Calculated properties

[DFT-PBEsol] trigonal Hf₆N₂O [P-31m, no. 162]: minimum optical phonon frequency ω_min at the Γ point (imaginary modes negative) = 98.87 cm⁻¹
[DFT-r2SCAN] tetragonal ScCoRuSi₂ [I-4m2, no. 119]: Sc-site V_zz = -2.58 ×10²¹ V/m², EFG asymmetry parameter η at the Sc site = 0.00, magnitude of the Sc quadrupole coupling constant = 13.7 MHz, highest-frequency Sc NQR line = 2.94 MHz, Co-site V_zz = 0.88 ×10²¹ V/m², EFG asymmetry parameter η at the Co site = 0.00
[DFT-r2SCAN] monoclinic NaNpO₃ [Cc, no. 9]: electron eff. mass (2° off the (100) normal) = 2.4 mₑ, electron m* at 2° relative to the c axis = 5.3 mₑ, electron mass parallel to the b-axis = 5.7 mₑ
[Eliashberg theory (on r²SCAN's linear response, with PBEsol's spin-orbit correction)] tetragonal Sc₄TaRu₅ [P4/mmm, no. 123]: r2SCAN electronic specific heat coefficient γ, including any spin-orbit correction = 14.07 mJ/(mol K²), anisotropic Eliashberg Tc with the r2SCAN functional (incl. SOC correction, if any) = 0.0 K, total EPC strength = 0.22, T_c from the isotropic Eliashberg equations using r2SCAN with any SOC correction applied = 0.0 K, product λ⟨ω²⟩ of EPC constant and mean square phonon frequency in r2SCAN, with any SOC correction = 108 meV², Allen–Dynes logarithmic average frequency = 18.8 meV
[BLYP+D3(BJ)] trigonal CaBi₂O₆ [P-31m, no. 162], +1% isotropic strain within the (0001) plane (remark: doubtful: it relaxed to a cell whose proportions differ from the given one's by over 8%; without LO-TO splitting): highest Γ-point phonon frequency = 520 cm⁻¹
[DFT-r2SCAN] BaYb(CN2)Cl2 [Cm]: mean Bader atomic volume of barium = 25.7 Å^3, mean Bader atomic volume of ytterbium = 16.9 Å^3, mean Bader atomic volume of carbon = 6.8 Å^3, mean Bader atomic volume of nitrogen = 17.9 Å^3, mean Bader atomic volume of chlorine = 31.5 Å^3
[DFT-r2SCAN] rhombohedral KLuO₂ [R-3m, no. 166]: magnetic moment per atom = 0.00 Bohr magnetons per atom
[GW (G₀W₀@r²SCAN)] monoclinic Ge₂Bi₂Te₃Se₃ [Cm, no. 8]: calculated energy gap = 0.87 eV
[r²SCAN with HSE06 band edges] 2H-ZnS, P atom occupying a S lattice site, at the chemical potential limit most favorable to the defect: formation energy ΔE_f with the Fermi level at the center of the bandgap = 0.58 eV
[r²SCAN+U] orthorhombic Ti₂VO₅ [Cmcm, no. 63]: K_0 = 189 GPa
[PET-OMAD-S (machine-learned potential)] monoclinic Ti₂V₃C₄ [C2/m, no. 12], under 4 GPa pressure: minimum optical phonon frequency ω_min at the Γ point (imaginary modes negative) = 210.0 cm⁻¹
[DFT-r2SCAN] ScMn2Ge2 [I4/mmm]: elastic shear modulus = 46.5 GPa, Young's modulus E = 117 GPa, Poisson's ratio = 0.26, calculated density = 6.00 g/cm3, bulk modulus = 78.6 GPa, universal anisotropic index = 0.38
[DFT-r2SCAN] Pt8Zn [I4/mmm]: interband imaginary permittivity ε″ at 3 eV = 12, interband imaginary permittivity ε″ at 5 eV = 5.1
[DFT-r2SCAN] RuInSn2 [Cmcm]: ρ × λ (worst axis) = 40.1 ×10⁻¹⁶ Ω m²
[DFT-r2SCAN] Ca3SeS2 [P-3m1], at 300 K: lattice contribution to the thermal conductivity = 10 W/(m·K), isotopically pure lattice thermal conductivity = 11 W/(m·K), lattice thermal conductivity at a crystallite size of 100 nm = 7.0 W/(m·K), lattice heat diffusivity = 6.4 mm²/s, C_V/V = 1.61 MJ/(m³ K), heat-capacity-weighted anharmonic linewidth-to-frequency ratio in percent = 0.75
[DFT-r2SCAN] hcp Co [P63/mmc]: atomic volume = 10.6 Å3/atom [expt.: volume 11.08 Å³/atom (diffraction)]